{"compound": "barium yttrium molybdenum oxide (Ba3Y2MoO9)", "space_group": "Immm, orthorhombic", "system": "(101) surface", "method": "DFT (r2SCAN)", "γ_surf [J/m²]": 1.03}
{"compound": "In3GaO6", "space_group": "R-3", "system": "Ce on In's site", "method": "r2SCAN with HSE06 band edges", "remark": "further charges may be stable", "number of unpaired electrons in the +1 charge state": 0.00, "number of unpaired electrons in the 0 charge state": 1}
{"compound": "intermetallic ZrRhCoAl", "space_group": "F-43m, cubic", "method": "DFT (PBEsol)", "remark": "not the ground state", "Debye characteristic temperature from elastic data [K]": 384.9}
{"compound": "Ibam SiS2(100)/Fm-3m HfO2(111) heterojunction", "method": "r2SCAN+rVV10 with HSE06 band edges", "VBM of SiS2 relative to HfO2 [eV]": 0.89, "CBM of SiS2 relative to HfO2 [eV]": -0.66}
{"compound": "rubidium lithium osmium oxide (RbLiOsO4)", "space_group": "I-4, tetragonal", "method": "DFT (r2SCAN)", "minimum Os–O interatomic distance [angstrom]": 1.78, "minimum Li–O interatomic distance [angstrom]": 2.01, "minimum Rb–O interatomic distance [angstrom]": 2.92}
{"compound": "Pr2BiN", "space_group": "P4/nmm", "method": "r2SCAN+rVV10", "formation energy from the elements [eV atom⁻¹]": -1.39}
{"compound": "amorphous N0.5714Si0.4286", "system": "interstitial Fe atom, site-averaged", "method": "DFT (r2SCAN)", "remark": "the same calculation in HSE06 failed its lab check in oxides; a learned potential made the glass", "E(+2/+3) - E_VBM [eV]": -0.86, "E(+1/+2) - E_VBM [eV]": 0.94, "E(0/+1) - E_VBM [eV]": 1.90}
{"compound": "intermetallic Ti4Cr9", "space_group": "R-3m, rhombohedral", "method": "DFT (r2SCAN)", "free-carrier plasma frequency [eV]": 2.82, "rms band velocity at the Fermi level [×10⁵ m/s]": 2.64, "ρ0 × λ [×10⁻¹⁶ Ω m²]": 19.3, "lowest Drude plasma frequency [eV]": 1.74, "maximum plasma energy ħω_p [eV]": 3.23, "product of resistivity and electron mean free path along the most favourable axis [×10⁻¹⁶ Ω m²]": 15.5}
{"compound": "Ba5Bi2OS", "space_group": "P4/mmm, tetragonal", "method": "DFT (PBEsol)", "lowest optical phonon frequency at Γ (imaginary shown as negative) [1/cm]": -93.92}
{"compound": "scandium bismuth oxide (ScBiO2)", "space_group": "R-3m, rhombohedral", "system": "same cell size and shape as LuBiO2", "method": "OFR2", "average DOS within approximately ±0.2 eV of the Fermi level [states/eV per atom]": 0.120}
{"compound": "potassium sodium indium iodide (KNa2In3I6)", "space_group": "C2/m, monoclinic", "method": "r2SCAN+rVV10", "energy above the convex hull [meV/atom]": 49, "cohesive energy (E_coh) [eV atom⁻¹]": 2.64, "mass per unit volume [g/cm³]": 4.24, "formation energy per atom including spin-orbit coupling [eV atom⁻¹]": -0.969}
{"compound": "CdI2-type VCl2", "space_group": "P-3m1", "method": "hybrid DFT (HSE06)", "computed electronic band gap [eV]": 4.33}
{"compound": "amorphous Al2O3-Nb2O5 (44 mol% Nb2O5, balance Al2O3)", "method": "r2SCAN+rVV10", "remark": "a learned potential made the glass; this method failed its lab check; its conductivities tend to be low", "κAF at 600 K [W/m·K]": 1.19}
{"compound": "Sc6ZrTa", "space_group": "Pmm2", "method": "DFT (PBEsol)", "average volume per atom [Å3/atom]": 22.1}
{"compound": "cobalt vanadium silicide (Co2VSi)", "space_group": "P4/mmm, tetragonal", "method": "DFT (r2SCAN)", "resistivity × MFP, worst axis [×10⁻¹⁶ Ω m²]": 16.0}
{"compound": "double perovskite Mn2FeSbO6", "system": "121Sb Mössbauer resonance", "method": "DFT (r2SCAN)", "isomeric shift of Sb referred to InSb [mm/s]": 7.81, "eQV_zz(Sb) [mm/s]": -0.96, "electric field gradient Vzz at Sb [×10²¹ V/m²]": 2.20}
{"compound": "GaAs/MgS on Ge(110)", "method": "HSE06 + SOC", "VBM of GaAs relative to MgS [eV]": 2.689, "computed band gap Eg of GaAs [eV]": 1.306, "computed band gap Eg of MgS [eV]": 4.534}
{"compound": "P63/mmc NiAs(10-10) on top of Fd-3m Ge(111)", "method": "r2SCAN+rVV10 with HSE06 band edges", "remark": "this method failed a lab check: a barrier's change between two metals on one substrate", "Schottky barrier height for electrons [eV]": 0.64, "Schottky barrier height for holes [eV]": 0.03}
{"compound": "GdMoB4", "space_group": "Pbam", "method": "DFT (r2SCAN)", "Mo NQCC (absolute value) [MHz]": 1.40, "highest NQR transition frequency for Mo [MHz]": 0.407}
{"compound": "strontium copper indium nitride (Sr8Cu3In4N5)", "space_group": "Immm, orthorhombic", "system": "neutral vacant N site, 8l Wyckoff site, x = 0, y = 0.15, z = 0.19, nitrogen-rich", "method": "DFT (r2SCAN)", "E_f (unrelaxed) [eV]": 2.73, "total moment difference (final − initial) [μ_B]": 0.0}
{"compound": "intermetallic Mg3HfCu8", "space_group": "P3m1, trigonal", "method": "DFT (r2SCAN)", "Hf 5d partial density of states at the Fermi level per eV per Hf atom": 1.31, "Cu 3d partial density of states at the Fermi level per eV per Cu atom": 0.12}
{"compound": "CuIn2PS2", "space_group": "I-4m2, tetragonal", "method": "DFT (r2SCAN)", "electric field gradient Vzz at Cu [×10²¹ V/m²]": 0.53, "(Vxx − Vyy)/Vzz at the Cu site": 0.00, "Cu NQCC (absolute value) [MHz]": 2.81, "highest NQR transition frequency for Cu [MHz]": 1.41, "electric field gradient Vzz at In [×10²¹ V/m²]": -3.97, "(Vxx − Vyy)/Vzz at the In site": 1}
{"compound": "K2NaThF8", "space_group": "Pmmm", "method": "DFT (r2SCAN)", "energy above the convex hull [meV/atom]": 45, "cohesive energy (E_coh) [eV atom⁻¹]": 4.69, "mass per unit volume [g/cm³]": 4.11, "formation energy per atom including spin-orbit coupling [eV atom⁻¹]": -3.375}
{"compound": "intermetallic WRu2Zn", "space_group": "Fm-3m, cubic", "method": "hybrid DFT (HSE06)", "remark": "doubtful: it includes the strain energy of another functional's geometry", "formation energy from the elements [eV atom⁻¹]": -0.26}
{"compound": "K3Al2As3", "space_group": "P21/m", "method": "r2SCAN+rVV10", "energy above the convex hull [meV/atom]": 0.0, "cohesive energy (E_coh) [eV atom⁻¹]": 3.15, "mass per unit volume [g/cm³]": 3.02}
{"compound": "LaSiP3", "space_group": "P21/c, monoclinic", "system": "O atom occupying a P lattice site, site 4e, (x, y, z) = (0.32, 0.71, 0.74), μ limit with the lowest defect E_form", "method": "r2SCAN with HSE06 band edges", "remark": "further charges may be stable", "defect formation energy of the +1 charge state for EF at the valence band edge [eV]": 0.84, "defect formation energy of the -1 charge state for EF at the valence band edge [eV]": 3.19}
{"compound": "Bi3Mg2Sb3O14", "space_group": "R-3m, rhombohedral", "system": "holes in the valence band", "method": "r2SCAN + SOC", "maximum PF/τ at 300 K [×10¹⁰ W/(m K² s)]": 12, "maximum PF/τ at 600 K [×10¹⁰ W/(m K² s)]": 14, "maximum PF/τ at 900 K [×10¹⁰ W/(m K² s)]": 15}
{"compound": "ScSbO4", "space_group": "Cmmm", "method": "vdW-DF-cx", "computed lowest direct bandgap [eV]": 1.442}
{"compound": "MgW4Ir5", "space_group": "P4/mmm", "method": "DFT (r2SCAN)", "unscreened Drude plasma frequency ħω_p [eV]": 6.39, "lowest bare plasma energy over all polarisations [eV]": 4.97, "fraction of incident sunlight absorbed by an opaque specimen [%]": 38, "visible light transmittance of a 10 nm film [%]": 14, "width of the hyperbolic region [eV]": 0.00, "average imaginary part of the interband relative permittivity (800–2500 nm)": 29}
{"compound": "RhZnSn", "space_group": "F-43m", "method": "PET-OMAD-S (machine-learned potential)", "remark": "without LO-TO splitting", "top zone-centre optical mode [1/cm]": 192}
{"compound": "Al2Se3", "space_group": "Pnma", "method": "DFT (r2SCAN)", "electron DOS effective mass [m_0]": 1.8, "Nc at 300 K [cm⁻³]": 6.1e+19, "energy separation between the two lowest conduction bands [eV]": 0.00, "effective mass of a hole (m*h) [m_0]": 1.4, "hole DOS effective mass [m_0]": 3.9, "VB effective density of states at 300 K [cm⁻³]": 1.9e+20}
{"compound": "AlB2-type ScB2", "expt.": "formation enthalpy -307 kJ/mol (298 K, solute-solvent drop calorimetry)", "method": "hybrid DFT (HSE06)", "remark": "doubtful: it includes the strain energy of another functional's geometry", "formation energy from the elements [eV atom⁻¹]": -0.91}